DFT results

With vdW-DF3-opt2, we obtain for yttrium nickel borocarbide (#139) a unit cell dimension a of 3.527 angstrom and a c-axis lattice parameter of 10.350 angstrom. Measurements on it find a = 3.526 Å (diffraction).
With PBEsol, we obtain for NbRu<sub>6</sub>Si<sub>4</sub>W (#139) (under an applied pressure of 2 GPa) a unit cell dimension a of 4.069 angstrom, a c-axis lattice parameter of 18.93 angstrom, a D<sub>calc</sub> of 10.55 g/cm^3, a mean nearest-neighbour (NN) spacing of 2.516 angstrom, a minimum distance from W to its nearest neighbors of 2.755 angstrom and a maximum distance from W to its first-shell neighbors of 3.243 angstrom.
With r²SCAN, we obtain for AlBP2 (P3m1) (+0.5% uniaxial strain along [1-100]) a unit cell dimension a of 3.521 angstrom, a c-axis lattice parameter of 5.984 angstrom, a D<sub>calc</sub> of 2.586 g/cm^3, a mean nearest-neighbour (NN) spacing of 2.088 angstrom, a minimum distance from Al to its nearest neighbors of 2.262 angstrom and a maximum distance from Al to its first-shell neighbors of 2.374 angstrom.
With r²SCAN, we obtain for InTi<sub>3</sub> (#139) a unit cell dimension a of 4.053 angstrom, a c-axis lattice parameter of 8.780 angstrom, a D<sub>calc</sub> of 5.951 g/cm^3 and a mean nearest-neighbour (NN) spacing of 2.866 angstrom.
With r²SCAN, we obtain for an Al-on-Sn substitution (Al<sub>Sn</sub>) in IrRuSnTi (#119) (sublattice concentration 1/8) a unit cell dimension a of 4.240 angstrom, a c-axis lattice parameter of 6.849 angstrom, a ⟨d⟩ from the doped site to its 12 NNs of 2.760 angstrom and a volumetric strain based on volume per atom of -1.174 %.
With LDA, we obtain for PbSe<sub>2</sub>Ta (#187) a unit cell dimension a of 3.395 angstrom and a c-axis lattice parameter of 9.259 angstrom. Measurements on it find a = 3.45, c = 9.35 Å (alpha phase, hexagonal, X-ray diffraction).
With r²SCAN+D3(BJ), we obtain for C<sub>12</sub>H<sub>12</sub>S<sub>4</sub> (#14) (under an applied pressure of 8 GPa) a unit cell dimension a of 5.728 angstrom, a b of 12.47 angstrom, a c-axis lattice parameter of 12.39 angstrom, a D<sub>calc</sub> of 2.135 g/cm^3, a mean nearest-neighbour (NN) spacing of 1.232 angstrom and a minimum distance from H to its nearest neighbors of 1.083 angstrom.
With r²SCAN, we obtain for an Au-on-Ag substitution (Au<sub>Ag</sub>) in Ag<sub>4</sub>LaZn (#216) (sublattice concentration 1/16) a unit cell dimension a of 7.887 angstrom, a ⟨d⟩ from the doped site to its 6 NNs of 2.821 angstrom and a volumetric strain based on volume per atom of 0.064 %.
With r²SCAN, we obtain for Ba<sub>2</sub>BiCa<sub>2</sub>OP (#107) a unit cell dimension a of 4.789 angstrom and a c-axis lattice parameter of 17.53 angstrom.
With r²SCAN, we obtain for Co<sub>2</sub>Si<sub>4</sub>TiW (#10) a unit cell dimension a of 5.091 angstrom, a b of 2.834 angstrom, a c-axis lattice parameter of 7.189 angstrom, a D<sub>calc</sub> of 7.394 g/cm^3, a mean nearest-neighbour (NN) spacing of 2.387 angstrom and a Co–neighbour distance averaged over the 6 closest atoms of 2.373 angstrom.
With r²SCAN, we obtain for delta-Ni<sub>3</sub>Ta a unit cell dimension a of 4.206 angstrom, a b of 5.060 angstrom, a c-axis lattice parameter of 4.507 angstrom, a D<sub>calc</sub> of 12.36 g/cm^3 and a mean nearest-neighbour (NN) spacing of 2.504 angstrom. Experiment gives it a = 4.25, b = 5.114, c = 4.542 Å (diffraction, on the paper's own axes).
Calculations on a Fe-on-Co substitution (Fe<sub>Co</sub>) (site 5 of 7) in CoCu (#156) (x_Fe = 14.3%) with PBEsol yield a unit cell dimension a of 2.474 angstrom, a c-axis lattice parameter of 28.84 angstrom, a ⟨d⟩ from the doped site to its 12 NNs of 2.500 angstrom and a volumetric strain based on volume per atom of 0.500 %.